Task: estimate the r2SCAN result for η-Hf3N2 (space group R-3m).
Answer: shear modulus μ 151.5 GPa and Young's modulus E 370 GPa

Q: What does r2SCAN give for YAg2SnS4 (space group P2/m)?
A: The shear modulus μ is 23.4 GPa, the Young's modulus E is 63.4 GPa, the Poisson coefficient is 0.35, the ρ is 5.45 g/cc, the bulk modulus −V(∂P/∂V) is 70.2 GPa and the A^U is 0.62.

Experiment gives KBF4 (Pnma) a density of 2.56 g/cm³.
Q: What does r2SCAN give for avogadrite (KBF4)?
A: The shear modulus μ is 10.0 GPa, the Young's modulus E is 26.4 GPa, the Poisson coefficient is 0.31, the ρ is 2.60 g/cc, the bulk modulus −V(∂P/∂V) is 23.7 GPa and the A^U is 1.2.

Q: What does r2SCAN give for Y2Zn5Ga3 (space group P-4m2)?
A: The shear modulus μ is 41.7 GPa, the Young's modulus E is 108 GPa, the Poisson coefficient is 0.29, the ρ is 6.62 g/cc, the bulk modulus −V(∂P/∂V) is 85.8 GPa and the A^U is 0.38.

Q: What does r2SCAN+rVV10 give for HgCd3Te4 (space group P-4m2)?
A: The shear modulus μ is 14 GPa and the Young's modulus E is 37 GPa.

Task: estimate the r2SCAN result for Ag2CuSiSe4 (space group I-4).
Answer: shear modulus μ 12.8 GPa, Young's modulus E 35.8 GPa, Poisson coefficient 0.40, ρ 5.54 g/cc, bulk modulus −V(∂P/∂V) 60.6 GPa and A^U 1.4

Task: estimate the r2SCAN+rVV10 result for C11H8N2S (space group P21).
Answer: shear modulus μ 4.2 GPa, Young's modulus E 11.2 GPa, Poisson coefficient 0.33, ρ 1.49 g/cc, bulk modulus −V(∂P/∂V) 10.7 GPa and A^U 1.8

Q: What does r2SCAN give for Sr2SiN2 (space group Cmce)?
A: The shear modulus μ is 30.4 GPa, the Young's modulus E is 79.7 GPa, the Poisson coefficient is 0.31, the ρ is 4.22 g/cc, the bulk modulus −V(∂P/∂V) is 68.8 GPa and the A^U is 2.9.

Task: estimate the r2SCAN+rVV10 result for Ba5Sb2O2 (space group P4/mmm).
Answer: shear modulus μ 17.3 GPa, Young's modulus E 45.6 GPa, Poisson coefficient 0.32, ρ 5.36 g/cc, bulk modulus −V(∂P/∂V) 42.1 GPa and A^U 1.8

Q: What does r2SCAN+rVV10 give for Sr3CaBi12 (space group Im-3m)?
A: The shear modulus μ is 13 GPa and the Young's modulus E is 36 GPa.

Task: estimate the r2SCAN result for FeCoSi (space group P-62m).
Answer: shear modulus μ 101 GPa

Q: What does r2SCAN+rVV10 give for Ho10In3Bi3 (space group P-62m)?
A: The shear modulus μ is 44 GPa and the Young's modulus E is 109 GPa.

Task: estimate the r2SCAN result for BiScTeO6 (space group P-31c).
Answer: shear modulus μ 64.5 GPa, Young's modulus E 168 GPa, Poisson coefficient 0.30, ρ 6.52 g/cc, bulk modulus −V(∂P/∂V) 133 GPa and A^U 0.57

Q: What does r2SCAN give for Ta5WCrC5 (space group Cm)?
A: The shear modulus μ is 157 GPa and the Young's modulus E is 389 GPa.

Task: estimate the r2SCAN result for SrCu4F12 (space group Im-3).
Answer: shear modulus μ 43.8 GPa, Young's modulus E 98.2 GPa, Poisson coefficient 0.12, ρ 4.24 g/cc, bulk modulus −V(∂P/∂V) 43.3 GPa and A^U 0.29

Q: What does r2SCAN give for Ca3La2Sb3O14 (space group C2/m)?
A: The shear modulus μ is 78.5 GPa, the Young's modulus E is 199 GPa, the Poisson coefficient is 0.26, the ρ is 5.44 g/cc, the bulk modulus −V(∂P/∂V) is 140 GPa and the A^U is 0.12.

Task: estimate the r2SCAN result for MnO(SeO4) (space group C2/c).
Answer: shear modulus μ 51 GPa and Young's modulus E 126 GPa

Q: What does r2SCAN+rVV10 give for Ta3Se2 (space group Aem2)?
A: The shear modulus μ is 63.5 GPa, the Young's modulus E is 157 GPa, the Poisson coefficient is 0.24, the ρ is 11.8 g/cc, the bulk modulus −V(∂P/∂V) is 92.6 GPa and the A^U is 0.43.

In the lab, InNbO4 (P2/c) shows a bulk modulus of 179 GPa (powder, synchrotron X-ray diffraction under pressure).
Q: What does r2SCAN give for InNbO4 (space group C2/m)?
A: The shear modulus μ is 46.3 GPa, the Young's modulus E is 127 GPa, the Poisson coefficient is 0.37, the ρ is 5.26 g/cc, the bulk modulus −V(∂P/∂V) is 165 GPa and the A^U is 1.3.

Q: What does r2SCAN give for delafossite AgRhO2?
A: The shear modulus μ is 39.2 GPa, the Young's modulus E is 109 GPa, the Poisson coefficient is 0.39, the ρ is 7.91 g/cc, the bulk modulus −V(∂P/∂V) is 160 GPa and the A^U is 3.9.

Q: What does r2SCAN give for Ti6PdAl (space group C2/m)?
A: The shear modulus μ is 47.6 GPa, the Young's modulus E is 125 GPa, the Poisson coefficient is 0.32, the ρ is 5.29 g/cc, the bulk modulus −V(∂P/∂V) is 115 GPa and the A^U is 0.39.

Q: What does r2SCAN give for Zr3NbN4 (space group C2/m)?
A: The shear modulus μ is 151 GPa and the Young's modulus E is 382 GPa.

Task: estimate the r2SCAN+rVV10 result for LiTlCl2 (space group Cmcm).
Answer: shear modulus μ 8 GPa and Young's modulus E 21 GPa

Task: estimate the r2SCAN result for Mg2MoGa3 (space group Cmcm).
Answer: shear modulus μ 57.9 GPa, Young's modulus E 145 GPa, Poisson coefficient 0.25, ρ 5.61 g/cc, bulk modulus −V(∂P/∂V) 95.3 GPa and A^U 0.67

Q: What does r2SCAN+U give for Cu2FeAlO4 (space group R-3m)?
A: The shear modulus μ is 63 GPa and the Young's modulus E is 169 GPa.

Task: estimate the r2SCAN result for YZnSn (space group P63/mmc).
Answer: shear modulus μ 49.0 GPa, Young's modulus E 119 GPa, Poisson coefficient 0.22, ρ 6.53 g/cc, bulk modulus −V(∂P/∂V) 68.2 GPa and A^U 0.44

Task: estimate the r2SCAN result for Y3PS2 (space group Immm).
Answer: shear modulus μ 59.8 GPa, Young's modulus E 148 GPa, Poisson coefficient 0.24, ρ 4.61 g/cc, bulk modulus −V(∂P/∂V) 94.5 GPa and A^U 0.89

Q: What does r2SCAN give for CoGa2Al (space group Cmcm)?
A: The shear modulus μ is 59.1 GPa, the Young's modulus E is 152 GPa, the Poisson coefficient is 0.29, the ρ is 6.74 g/cc, the bulk modulus −V(∂P/∂V) is 113 GPa and the A^U is 1.6.

Task: estimate the r2SCAN result for ZrBe (space group Cmcm).
Answer: shear modulus μ 60.6 GPa, Young's modulus E 153 GPa, Poisson coefficient 0.26, ρ 5.13 g/cc, bulk modulus −V(∂P/∂V) 108 GPa and A^U 0.87

Task: estimate the r2SCAN result for Nb4NiGe (space group I422).
Answer: shear modulus μ 99 GPa and Young's modulus E 255 GPa

Q: What does r2SCAN give for Sr2MgF6 (space group I4/mmm)?
A: The shear modulus μ is 34.4 GPa, the Young's modulus E is 89.0 GPa, the Poisson coefficient is 0.29, the ρ is 4.36 g/cc, the bulk modulus −V(∂P/∂V) is 70.8 GPa and the A^U is 0.76.

Q: What does r2SCAN+U give for SrCaMnTiO6 (space group P21)?
A: The shear modulus μ is 104 GPa, the Young's modulus E is 263 GPa, the Poisson coefficient is 0.27, the ρ is 4.88 g/cc, the bulk modulus −V(∂P/∂V) is 190 GPa and the A^U is 0.12.